Computed values

At the GGA-PBEsol level, Pt5SnSb (space group P4/mmm) (at 3 GPa) shows an electronic DOS in a window of about ±0.2 eV centered on the Fermi energy of 0.424 states/eV per atom.
According to r2SCAN+U, KLaFeAmO6 (space group F-43m, No. 216) has an energy above the ground-state hull of 127 meV atom⁻¹, a crystallographic density D_x of 7.04 g/cm³ and an energy of formation including the spin-orbit interaction of -2.615 eV/atom.
According to r2SCAN+U, the (010) Zn2WO4 surface (space group C2/c, No. 15) (2 O termination above 2 Zn) has a mean in-plane tensile surface stress of 0.3 N/m.
According to r²SCAN, Zr2CrPt9 (space group P4/mmm) has a Cr–Pt nearest-neighbor distance of 2.79 Å, a closest Pt–Pt contact distance of 2.79 Å and a Zr–Pt nearest-neighbor distance of 2.80 Å.
According to r²SCAN, Cs2Li2GeO4 (space group P-1) has an electron effective mass at 24° from [11−1] of 0.40 m₀, an electron effective mass at 12° from [011] of 0.43 m₀ and an electron effective mass at 4° from [1−10] of 0.50 m₀.
According to r²SCAN, Sr2ZnPN (space group P2_1/m, No. 11) has a bulk elastic modulus of 60 GPa.
At the HSE level, substitutional vanadium on the aluminum site in glassy Al0.5N0.5 (mean over sites) (remark: this method failed its lab check in oxides; a learned potential made the glass) shows a (+1/+2) double donor level above the valence band of 0.46 eV, a (+1/+2) double donor level below the conduction band of 3.05 eV, a (0/+1) donor level above the valence band of 1.44 eV, a (0/+1) donor level below the conduction band of 2.08 eV, a (−1/0) acceptor level above the valence band of 3.25 eV and a (−1/0) acceptor level below the conduction band of 0.27 eV.
As measured, FeCo2Ga (Fm-3m) has a net moment of 1.26 μB/atom. At the GGA-PBEsol level, FeCo2Ga (space group Fm-3m, No. 225) shows a net spin moment of 1.25 μ_B/atom.
At the r²SCAN level, TaCrB (space group Pnma, No. 62) shows a bulk resistivity times mean free path along the axis where the product is largest of 22.5 ×10⁻¹⁶ Ω m².
According to HSE, the point defect P_{O} (site 1 of 2) in La2CdZnAs2O2 (space group P-4m2, No. 115) (1 in 16) (remark: doubtful: the run may have ended in a false, metastable or unconverged electronic or spin state) has a computed largest gap near E_F of 1.493 eV.
At the r2SCAN+rVV10 level, Cs3Pb2NpSe6 (space group C2/m, No. 12) shows a PDOS(E_F) of lead 6s orbitals per eV per atom of Pb of 0.20, a PDOS(E_F) of lead 6p orbitals per eV per atom of Pb of 0.023, a PDOS(E_F) of neptunium 6d orbitals per eV per atom of Np of 0.069, a PDOS(E_F) of neptunium 5f orbitals per eV per atom of Np of 0.85 and a PDOS(E_F) of selenium 4p orbitals per eV per atom of Se of 0.35.
At the GGA-PBEsol level, ordered Ga0.25Al0.75P (space group Pmm2, No. 25) (+0.75% biaxial strain in the (100) plane) shows a mean atomic volume of 20.6 Å^3/atom.
At the r²SCAN level, Na3PtO4 (space group P2/c, No. 13) shows a density-of-states mass of conduction electrons of 19 m₀, a N_c at 300 K of 2.1e+21 cm^-3, a separation between the lowest conduction band and the next one of the same spin of 0.00 eV, a hole effective mass m_p* of 1.9 m₀, a hole density-of-states effective mass of 2.3 m₀ and an effective valence band density of states (300 K) of 8.5e+19 cm^-3.
At the r²SCAN level, La13Gd3O24 (space group C2) shows a mean atomic volume of 17.9 Å^3/atom.
At the r²SCAN level, CrPN3 (space group Amm2) shows a P–N nearest-neighbor distance of 1.60 Å and a Cr–N nearest-neighbor distance of 1.90 Å.
At the r2SCAN+rVV10 level, PbTe3 (space group P4/mmm, No. 123) shows a shear modulus of elasticity of 13.7 GPa, a Young's modulus of elasticity of 37.6 GPa, a Poisson ratio (ν) of 0.37, a crystallographic density D_x of 7.40 g/cm³, a bulk modulus −V(∂P/∂V) of 49.3 GPa and an A^U of 16.